First-principles data

Formula  Symmetry  Case  experiment  Functional  Result
AlN$_2$Sc  P3m1  -  -  DFT-PBE  cell volume per atom 12.6 Å^3/atom
F$_6$Mg$_2$OZn$_2$  Pmmn  -  -  DFT-PBEsol  hole effective mass (harmonic mean over directions) 2.801 m_0
HfNW  P3m1  -  -  DFT-r2SCAN  E$_f$ -0.72 eV/atom
Cl$_4$EuMn  Cmcm  -  -  DFT-PBE  maximum local moment m$_{max}$ 6.78 μ_B; magnetic polarization J 0.12 T; energy of the lowest non-ferromagnetic order relative to the ferromagnetic state -26 meV per magnetic atom
AlCTi$_3$  Pm-3m  -  -  DFT-PBEsol  calculated E$_{gap}$ 0.00 eV
Cs$_3$Tl$_5$  Cmcm  -  -  r²SCAN+rVV10  ω$_p$,max 2.02 eV; maximum-to-median ratio of the three principal plasma frequencies 1.2
Al$_2$CuNi  P4/mmm  under biaxial strain of +1% in the (001) plane  -  DFT-PBEsol  calculated E$_{gap}$ 0.00 eV
CRh$_3$Y  Pm-3m  -  -  DFT-PBEsol  softest optical mode frequency at q = 0 (negative if unstable) 119.5 1/cm
C$_2$SiW  P-4m2  -  -  revPBE  electronic DOS in a window of about ±0.2 eV centered on the Fermi energy 0.471 states/eV per atom
Tc  Fm-3m  -  Tc (hcp, P63/mmc): band gap 0 eV (a metal, no gap)  DFT (LDA)  calculated E$_{gap}$ 0.00 eV
AgLiTe$_2$  Pnma  -  -  r²SCAN+rVV10  magnetization M 0.00 Bohr magnetons per atom
Si$_2$Ti  I4/mmm  -  -  DFT-PBEsol  softest optical mode frequency at q = 0 (negative if unstable) 254.9 1/cm
BCRhTh  P4/nmm  -  -  DFT-r2SCAN  calculated E$_{gap}$ 0.00 eV
Ca$_2$IIrSi  R3m  wavelength: 633, thickness: 10  -  r²SCAN, for the best-conducting or the mean polarisation  energy of the lowest-lying plasmon mode for the most conducting or the mean polarization 2.31 eV
half-Heusler HfNiSn  F-43m  under biaxial strain of +3.6% in the (001) plane  unstrained HfNiSn (F-43m): volume 18.76 Å³/atom (diffraction)  DFT-PBEsol  cell volume per atom 19.3 Å^3/atom
IrNb  P4/mmm  -  -  DFT-PBEsol  electronic DOS in a window of about ±0.2 eV centered on the Fermi energy 0.796 states/eV per atom; Fermi velocity averaged over the Fermi surface 6.321 10⁵ m/s; Drude plasma energy ħω_p averaged over directions 7.927 eV; in-plane Drude plasma frequency 7.974 eV; unscreened plasma frequency along c 7.832 eV; bulk resistivity × MFP, directional mean 5.745 10⁻¹⁶ Ω m²